Computed values

* Mn2Co3Si (0001) surface (#164): r2SCAN meta-GGA γ_surf 2.67 J/m^2
* YCo2RhSi2 (110) surface (#74), terminated by a half-occupied layer of Rh, with Si beneath: r2SCAN meta-GGA γ_surf 2.37 J/m^2
* Pd6CuAl2 (#136): r2SCAN meta-GGA D(EF) 0.38 per eV per atom
* Co2RuInN (#123): r2SCAN meta-GGA average net Bader charge per Co atom 0.38 e, average net Bader charge per Ru atom 0.01 e, average net Bader charge per In atom 0.52 e, average net Bader charge per N atom -1.29 e
* rock-salt CdS, palladium replacing cadmium (Pd(Cd)), substitution level 1/27: rev-vdW-DF2 (remark: doubtful: it includes the strain energy of another functional's geometry) substitution energy E_sub 0.93 eV
* CuInGa (#216): r2SCAN meta-GGA mean Cu Bader volume 15.7 Å^3, mean In Bader volume 20.8 Å^3, mean Ga Bader volume 18.7 Å^3
* MgCdZnO3 (P-3m1), -3% uniaxial strain along [0001], other dimensions held: r²SCAN+D4 strain energy 9.392 meV/atom, σ (uniaxial, tension positive) -9.619 GPa
* Sn2Zn4SSe5 (#8): r2SCAN meta-GGA ΔHf -0.63 eV/atom
* MnP4O12 (#15): r²SCAN+U electron m* (∥ c) 1.9 m_e, electron effective mass along the b axis 2.3 m_e
* Ti4Co2Al5 (#10): DFT (PBEsol) elastic-constant Debye temperature TD 561.0 K
* CaIr2Ge2 (I4/mmm): r2SCAN meta-GGA absorptive part of the interband relative permittivity at 0.5 eV 10, absorptive part of the interband relative permittivity at 0.75 eV 13, absorptive part of the interband relative permittivity at 1 eV 18, absorptive part of the interband relative permittivity at 1.25 eV 15, absorptive part of the interband relative permittivity at 1.5 eV 15, absorptive part of the interband relative permittivity at 2 eV 14
* In2Ti5N3 (#166): r2SCAN meta-GGA G 108 GPa, Young's modulus 266 GPa, Poisson's ratio (μ) 0.23, density 6.37 g/cc, bulk modulus (K) 166 GPa, universal anisotropic index 0.08
* KTlO (100) surface (#12): r²SCAN+rVV10 surface electron affinity (semilocal DFT) 2.30 eV, surface semilocal IP 3.75 eV
* CdHfN2 (#141): DFT (PBEsol) bulk modulus B0 187 GPa
* Ca2AgSi (#11): r2SCAN meta-GGA plasma frequency ωp 2.46 eV, Fermi velocity vF (rms) 3.15 ×10⁵ m/s, ρλ 28.0 ×10⁻¹⁶ Ω m², minimum plasma energy ħω_p 1.74 eV, maximum plasma frequency 3.12 eV, ρλ product along the best axis 18.7 ×10⁻¹⁶ Ω m²
* Ba2Pd4Bi3Sb (#115): r²SCAN+rVV10 principal EFG component Vzz at the Ba site 0.31 ×10²¹ V/m², ηQ(Ba) 0.91, absolute value of eQV_zz/h at the barium nucleus 1.77 MHz, position of the highest-frequency peak in the barium NQR spectrum 0.997 MHz, principal EFG component Vzz at the Sb site -17.7 ×10²¹ V/m², ηQ(Sb) 0.00
* Ni3(BO3)2 (#58): r²SCAN+U and HSE06 frequency of the most intense IR-active phonon 1261 1/cm, maximum IR mode intensity 2654 km/mol, sum of IR intensities 7674 km/mol, highest polar LO phonon frequency 1405 1/cm
* CdCl2-type NiI2: rev-vdW-DF2 Ni spin magnetic moment ms 1.19 Bohr magnetons; vs experimental value: ordered moment = 1.6 μB (for Ni, 4.2 K, neutron diffraction)
* La2NiSi2 (C2/m): r2SCAN meta-GGA PDOS(EF) of lanthanum 5d orbitals per eV per atom of La 0.59, PDOS(EF) of lanthanum 4f orbitals per eV per atom of La 0.054, PDOS(EF) of nickel 3d orbitals per eV per atom of Ni 0.33, PDOS(EF) of silicon 3p orbitals per eV per atom of Si 0.18
* Cd2Si2BiAs3 (#5): DFT (PBEsol) mean atomic volume 25.7 Å³ per atom
* C16H12F4N2O3S (#2): r²SCAN+rVV10 mean atomic volume 9.9 Å³ per atom
* RbRuHCl6 (#2): r²SCAN+rVV10 shifted to the HSE06 gap direct optical absorption onset E_onset at 10 μm⁻¹ 1.96 eV, ideal solar cell efficiency for a 0.5 μm thick absorber with direct absorption only 25.8 %
* MnAg4Au4 (#139): r2SCAN meta-GGA ΔHf -0.08 eV/atom
* Li2Mn(SO4)2 (P21/c): r²SCAN+U stiffness matrix element C46 0.3 GPa